## trigonal Mg2SrSb2 in P-3m1, Sb_i defect, in the growth limit that most favours this defect
r2SCAN+rVV10 with HSE06 band edges results
remark: further charges may be stable
energy of defect formation with the Fermi level at the gap centre: 2.82 eV

## monoclinic C6H12F6N2OSi in P2_1
r2SCAN+rVV10 results
volume per atom: 8.7 Å3/atom
measured: volume 9.28 Å³/atom (100 K, diffraction)

## orthorhombic Ba4Te3S in Pmmm
r2SCAN+rVV10 results
electric field gradient V_zz at S: 1.09 ×10²¹ V/m²
sulfur electric field gradient (EFG) asymmetry parameter: 0.82
magnitude of the S quadrupole coupling constant: 1.83 MHz
highest ν_NQR(S): 1.01 MHz

## orthorhombic GaY3S6 in Cmc2_1
r2SCAN results
remark: without LO-TO splitting
ω_max(Γ): 374 1/cm

## YbIrF7 in P21
r2SCAN results
saturation magnetization: 0.19 T

## rhombohedral Gd4Si3S12 in R3c
r2SCAN results
square root of the c-axis mean-square displacement (MSD) of Gd at 298 K: 0.110 angstrom
rms thermal displacement of Gd atoms normal to the c axis at 298 K: 0.115 angstrom
square root of the c-axis mean-square displacement (MSD) of Si at 298 K: 0.089 angstrom
rms thermal displacement of Si atoms normal to the c axis at 298 K: 0.090 angstrom
square root of the c-axis mean-square displacement (MSD) of S at 298 K: 0.102 angstrom
rms thermal displacement of S atoms normal to the c axis at 298 K: 0.108 angstrom

## orthorhombic CsBCl3 in Pnnm
r2SCAN+rVV10 results
electric field gradient V_zz at Cs: 2.27 ×10²¹ V/m²
cesium electric field gradient (EFG) asymmetry parameter: 0.55
magnitude of the Cs quadrupole coupling constant: 0.188 MHz
highest ν_NQR(Cs): 0.039 MHz
electric field gradient V_zz at B: -2.49 ×10²¹ V/m²
boron electric field gradient (EFG) asymmetry parameter: 0.01

## orthorhombic PN4H8Cl in Pbcn
r2SCAN+rVV10 results
number of electrons in occupied 3p states per Cl atom: 5.7
VBM-referenced center of mass of the occupied Cl 3p partial DOS: -0.80 eV

## calcium tungstate (001) on a t-ZrO2(100) substrate, coincidence cell 2
r2SCAN+rVV10 with HSE06 band edges results
barrier height for holes going from the film to the substrate: -1.02 eV
barrier height for electrons going from the substrate to the film: -1.13 eV

## orthorhombic PdIrSi in Pnma
r2SCAN results
small-sphere absorption in water over the 400–700 nm range: 16 μm²/μm³
small-sphere absorption in water over the 700–1350 nm range: 5.4 μm²/μm³

## orthorhombic AuRbPo in Cmcm
HSE06 results
calculated smallest direct gap: 2.40 eV
calculated fundamental gap including spin–orbit effects: 2.12 eV

## tetragonal Ga2PdHf2 in P4/mbm
r2SCAN results
real dielectric function ε_1(633 nm): 8.1
imaginary relative permittivity (2nk) at 633 nm: 21

## hexagonal InZr2N in P6_3/mmc, (0001) face, Zr termination above N and, on the other side, In termination above Zr
r2SCAN results
average surface formation energy: 1.86 J m⁻²
mean tensile surface stress averaged over in-plane directions: 1.7 N/m

## monoclinic PtTe5 in P2/m
PBEsol results
softest optical mode frequency at q = 0 (negative if unstable): 54.73 1/cm

## 1T-hafnium disulfide
r2SCAN and r2SCAN+rVV10 results
static dielectric constant κ: 25.3
measured: static permittivity 23.1 (in the basal plane, infrared reflectivity)

## Sr2MnMoO6 in P21/c, (10-1) surface, ending in O over O and O
r2SCAN+U results
occupied surface-state level above the bulk VBM: 0.37 eV
azimuthally averaged tensile surface stress: 0.7 N/m

## orthorhombic VBa2O4 in Pnma
HSE06 results
high-frequency dielectric constant: 3.75
RI: 1.94
Δn: 0.071
optical reflectivity at photon energies below E_g: 0.102
α_el: 13.7 Å³ per formula unit

## Cu2BeGeS4 in I-42m, holes
HSE06+SOC results
S at carrier concentration 1e+18 cm⁻³ and T = 600 K: 632 μV/K
S at carrier concentration 1e+19 cm⁻³ and T = 600 K: 435 μV/K
S at carrier concentration 1e+20 cm⁻³ and T = 600 K: 244 μV/K
S at carrier concentration 1e+21 cm⁻³ and T = 600 K: 102 μV/K

## tetragonal Zn3Rh4Y in P4/mmm
r2SCAN results
remark: metallic, and in good metals electrons carry most of the heat
B/G: 2.43
speed of longitudinal sound waves: 5.07 km/s
transverse sound velocity: 2.61 km/s
average sound velocity: 2.93 km/s
Debye temperature: 354 K
minimum lattice contribution to the thermal conductivity: 0.95 W/(m K)

## tetragonal Sr2GaTaO6 (strontium gallium tantalate) in I4/m, hole-type charge carriers
r2SCAN+SOC results
S at carrier concentration 1e+18 cm⁻³ and T = 600 K: 800 μV/K
S at carrier concentration 1e+19 cm⁻³ and T = 600 K: 602 μV/K
S at carrier concentration 1e+20 cm⁻³ and T = 600 K: 404 μV/K
S at carrier concentration 1e+21 cm⁻³ and T = 600 K: 210 μV/K

## cubic FeCo5S8 in F-43m
r2SCAN+U and HSE06 results
high-frequency dielectric constant: 11.0
ionic dielectric constant: 1.50
RI: 3.32
Δn: 0.000
optical reflectivity at photon energies below E_g: 0.288
α_el: 40.8 Å³ per formula unit

## gray arsenic
optB88-vdW results
calculated band gap: 0.00 eV
measured: As (grey amorphous): band gap 1.2 eV (300 K)

## TaS4 in C2/c, (10-1) surface, ending in S over 2 S and S
r2SCAN+rVV10 results
azimuthally averaged tensile surface stress: 0.1 N/m

## orthorhombic HfAg3Br8 in C222
r2SCAN+rVV10 results
net spin magnetic moment including spin–orbit interaction: 0.26 μB per formula unit